Formula & Symmetry & Case & Theory & Remark & Result & measured \\
\hline
tetragonal O3PbTi & - & fluorine dopant on an oxygen site (2-fold site), 1 in every 18 substituted & PBE & doubtful & total magnetic moment per cell 0.333 μB; highest spin moment of any atom 0.061 μB & - \\
AlCaF6Li (LiCAF) & - & - & r2SCAN & - & net magnetic moment μ 0.00 μB per atom & - \\
BiF4Na & Pmn21 & - & HSE06 & - & net magnetic moment μ 0.00 μB per atom & - \\
I2Pb & - & two-dimensional (2D) nanosheet, parallel bilayer, I-on-I stacking & LDA & - & computed minimum direct band gap 2.433 eV & - \\
HfO4Ti & P-421m & neutral lithium at an interstitial site, 24-atom host supercell & PBE & - & maximum displacement of a host atom from its unrelaxed position 0.129 Å & - \\
Nb2S4Sr & Imm2 & - & r2SCAN & - & computed E_g 0.70 eV & - \\
AlRu3Ti2 & P-3m1 & - & WC & - & electronic DOS in a window of about ±0.4 eV centered on the Fermi energy 0.452 states/eV per atom & - \\
Al4AsP2Sb & Pmm2 & (010) plane strained biaxially by -3%, remaining dimensions unchanged & r2SCAN & without LO-TO splitting & highest-frequency Γ mode without LO–TO splitting 445 1/cm & - \\
MgS8Sc6 & P63mc & - & r2SCAN & - & volume 19.0 Å3/atom & - \\
ScNi & Pm-3m & - & r2SCAN & - & volume 15.6 Å3/atom & volume 15.94 Å³/atom (diffraction) \\
marcasite-type RuSb2 & - & - & r2SCAN, at 300 K with vibrations & - & r2SCAN volume at room temperature including vibrational effects 21.66 Å3/atom & volume 21.05 Å³/atom (diffraction) \\
NiCrBr4 & Pc & - & r2SCAN+U+rVV10 & - & computed E_g 0.66 eV & - \\
Ge2Si & I41/amd & under biaxial strain of +2% in the (001) plane & HSE06@PBE & doubtful: a single step from semilocal orbitals may not be sound here & computed E_g 0.57 eV & - \\
BiF7Hg2Pb & Cmcm & - & HSE06 & - & computed E_g 3.47 eV & - \\
GaBNP & P3m1 & - & PBEsol & - & electron band mass 0.24 m₀ & - \\
Nb3RbS6 & P-3m1 & wavelength: 555, thickness: 200 & r2SCAN & - & colour coordinate b* -10; C* 10; solar absorptance α_s (flat surface) 72 %; light transmittance τ_v of a layer of thickness 200 nm under daylight illumination 11 %; spectral bandwidth of optical hyperbolicity 0.69 eV; absolute reflectance anisotropy between polarizations at 555 nm 7 points & - \\